Simulation summary

crystal	space group	system	functional	elastic Debye temperature [K]	expt.
TaWTiRu	F-43m	on the lattice of TaWMoRu	DFT (PBEsol)	326.4	-
TaNbGe	P3m1, trigonal	-	r2SCAN meta-GGA	237.7	-
SiGe	P-6m2	-	DFT (PBEsol)	448.9	-
AgCuAl	F-43m, cubic	-	r2SCAN meta-GGA	156.0	-
HfTaC2	P4/mmm, tetragonal	-	r2SCAN meta-GGA	583.0	-
LuH2 (lutetium dihydride)	Fm-3m, cubic	with the lattice vectors of LaH2	r2SCAN meta-GGA	250.7	-
anti-CdCl2-type cesium monoxide	R-3m, rhombohedral	4.5 GPa	DFT (PBEsol)	160.7	-
Ge2HfSiN4O2	P1, triclinic	-	MACE-MPA-0+D3(BJ) (machine-learned potential)	388.8	-
MgZn2Se3	I-4m2, tetragonal	-	DFT (PBEsol)	258.2	-
ZrMoSi2	R-3m, rhombohedral	with the lattice vectors of ZrTaSi2	DFT (PBEsol)	350.6	-
fcc Ir	Fm-3m	-	AM05	453.2	Debye temperature = 420 K (calorimetric, limit T to 0 K)
ScGaAl2N4	P4mm	-	DFT (PBEsol)	914.8	-
RhCuAl	F-43m, cubic	-	r2SCAN meta-GGA	118.2	-
PdPtSn2	P-3m1	-	r2SCAN meta-GGA	232.5	-
ZrTaC2	P4/mmm	-	r2SCAN meta-GGA	651.3	-
HfNbC2	P-3m1, trigonal	-	DFT (PBEsol)	566.5	-
Cs4ClF3	Pm-3m, cubic	-	PET-OMAD-S (machine-learned potential)	160.3	-
delta′-LiAl3	Pm-3m	-	DFT (PBEsol)	570.3	-
Ag	Fm-3m	-	r2SCAN meta-GGA	218.8	Debye temperature = 225 K (compiled low-temperature limit)
rock-salt TiC	Fm-3m	-	DFT (PBEsol)	945.0	Debye temperature = 940 K (from elastic constants, per gram-atom basis, average or preferred value)
B3AlP4	P3m1, trigonal	-	DFT (PBEsol)	776.5	-
VNbCS	R3m, rhombohedral	-	DFT (PBEsol)	590.4	-
RuCoSi2	P4/mmm, tetragonal	-	DFT (PBE)	468.2	-
Hf3VN4	P4/mmm	-	DFT (PBEsol)	540.2	-
Zr2N2S	P-3m1	-	DFT (PBEsol)	529.3	-
AuCu I	-	12 GPa	DFT (PBEsol)	246.5	-
Si2GeSn	P-4m2, tetragonal	biaxially strained by -0.5% in the (001) plane	DFT (PBEsol)	374.2	-
Ta	Im-3m	-	DFT (PBE)	256.7	Debye temperature = 240 K (bcc)
TaSiC2	P3m1, trigonal	-	r2SCAN meta-GGA	541.6	-
YScN2	P-4m2	-	DFT (PBEsol)	386.5	-
TaSb2	C2/m	-	DFT (PBEsol)	320.8	-
GaAl2N3	P3m1	-	DFT (PBEsol)	776.2	-